DFT results

r2SCAN run on NaSmP2S6 (P2_1/c) finished: electron effective mass along the b axis = 2.4 m₀, me* (2° from [100]) = 3.3 m₀, conduction-band effective mass at 2° from the normal to the (001) plane = 12 m₀
r2SCAN run on Y2AuAl6Ge4 (R-3m) finished: bare plasma frequency ωpl = 3.98 eV, root mean square (RMS) electron velocity on the Fermi surface = 7.47 ×10⁵ m/s, ρλ = 24.2 ×10⁻¹⁶ Ω m², minimum plasma frequency = 1.49 eV, Drude plasma energy (maximum over directions) = 4.76 eV, product of resistivity and electron mean free path along the most favourable axis = 17.0 ×10⁻¹⁶ Ω m²
r2SCAN+U run on Ba3CoO5 (I4/mcm) finished: largest local spin moment inside an integration sphere = 2.95 μB
r2SCAN run on Sc4Rh3Pd (P4/mmm) finished: electron occupation of the 3d subshell per scandium atom = 1.8, centroid of the occupied Sc 3d PDOS (EF = 0) = -2.72 eV, electron occupation of the 4d subshell per rhodium atom = 8.4, centroid of the occupied Rh 4d PDOS (EF = 0) = -2.98 eV, electron occupation of the 4d subshell per palladium atom = 9.3, centroid of the occupied Pd 4d PDOS (EF = 0) = -3.78 eV
HSE06 run on Cu2AlGaO4 (P2/m), 1 + 1 superlattice finished: calculated E_gap = 2.97 eV; vs measured: CuAl0.5Ga0.5O2 (alloy, R-3m): band gap = 2.84 eV (optical absorption)
HSE06 run on RaSr3Mn4O12 (P-6m2) finished: calculated E_gap = 3.46 eV
r2SCAN shifted to the HSE06 gap run on zirconium orthogermanate (I4_1/amd) finished: refractive index for 589 nm light polarised normal to the c axis = 1.95, refractive index at 589 nm for light polarized along c = 2.03
r2SCAN+U+SOC run on Ca2Ni3O8 (C2/m) (remark: The undoped crystal's own electrons and holes change the coefficient by 10 μV/K or more up to 10¹⁹ per cm³ at 900 K, and the second set's often at heavier doping and lower temperature too. Those values hang on the gap, and on giving electrons and holes the same relaxation time. HSE06 gives these bands a gap of 2.47 eV) finished: intrinsic S at T = 600 K (DOS scattering model) = -187 μV/K, intrinsic S at T = 900 K (DOS scattering model) = -172 μV/K
r2SCAN+rVV10 run on Rb3I2Br (P-3m1) finished: calculated lowest direct bandgap including spin-orbit interaction = 4.05 eV
r2SCAN+rVV10 run on K8At3Br4 (C2/m) finished: orbital-resolved DOS at EF for At 6p (eV⁻¹ per At atom) = 0.019, orbital-resolved DOS at EF for Br 4p (eV⁻¹ per Br atom) = 0.009
BLYP run on MgAlGaHfO6 (R3) (remark: doubtful) finished: mh* (harmonic average over directions) = 2.843 m₀
r2SCAN+SOC run on LiB13C2 (Imma), electrons finished: (PF/τ)_max (300 K) = 11 ×10¹⁰ W/(m K² s), (PF/τ)_max (600 K) = 32 ×10¹⁰ W/(m K² s), (PF/τ)_max (900 K) = 55 ×10¹⁰ W/(m K² s)